Simulation summary

r²SCAN run on zincblende aluminium phosphide, at 600 K finished: lattice thermal conductivity = 44 W m-1 K-1, κ_lat without phonon-isotope scattering = 44 W m-1 K-1, phonon thermal conductivity κ_ph in grains of size 100 nm = 22 W m-1 K-1, phonon thermal diffusivity = 23 mm²/s, isochoric heat capacity Cv = 1.91 MJ/(m³ K), anharmonic phonon line width in % of frequency (heat-capacity-weighted average) = 0.74
r²SCAN+U run on orthorhombic Sr2UO4 (strontium uranium oxide) (space group No. 55) finished: modulus of the U atomic spin moment with SO coupling = 1.52 μ_B
r²SCAN run on orthorhombic intermetallic CoPd3 (space group No. 65) finished: mean atomic volume = 14 Å3/atom
r²SCAN+rVV10 with HSE06 band edges run on SrGeTeO6(11-22) (P312) grown on Mg2Si(111) (Fm-3m) finished: valence band offset ΔE_v (positive if lower in Mg2Si) = -3.86 eV, conduction band offset ΔE_c (positive if lower in Mg2Si) = 0.846 eV
r²SCAN run on orthorhombic Ra3SrS4 (radium strontium sulfide) (space group No. 65) (remark: doubtful) finished: orientationally averaged effective hole mass (harmonic average) = 0.720 m_e
r²SCAN+rVV10 with HSE06 band edges run on P4/mmm Ba2Nb5O9(001) on P-3m1 CaZn2P2(0001) (remark: this method failed a lab check: a barrier's change between two metals on one substrate) finished: n-SBH = 0.36 eV, p-SBH = 1.14 eV
r²SCAN run on Li4Ir7As6 (space group Im-3m), (211) surface (remark: on (211), C next to Ir, H to Ir and Li) finished: adsorption energy ΔE_ads of CH4 dissociated into neighboring fragments, calculated with r2SCAN = -0.22 eV
r²SCAN+D3(BJ)-ATM run on A15 Ti3Ir (space group No. 223) finished: calculated E_gap = 0.0 eV; vs observed: band gap = 0 eV (a metal, no gap)
r²SCAN run on hexagonal Zr2MoB6 (zirconium molybdenum boride) (space group No. 191), (10-10) surface plane, 4.6 Å film finished: E_vac − E_F = 4.1 eV
evGW0@r²SCAN run on alpha-gallium(III) nitride, -1.2% uniaxial strain along [11-20] finished: calculated E_gap = 3.4 eV; vs observed: unstrained GaN (wurtzite, P63mc): band gap = 3.42 eV (300 K)
r²SCAN run on C14 GdRu2 (remark: metallic, and in good metals electrons carry most of the heat) finished: B/G = 5.65, v_l = 4.23 km/s, v_t = 1.60 km/s, average elastic wave velocity v_m = 1.82 km/s, Debye characteristic temperature = 207 K, glass limit of κ_lat = 0.60 W m-1 K-1
r²SCAN with HSE06's shift run on a-Se71Ga17As7Sn5 (remark: a learned potential made the glass) finished: optical constant n at 1550 nm = 2.795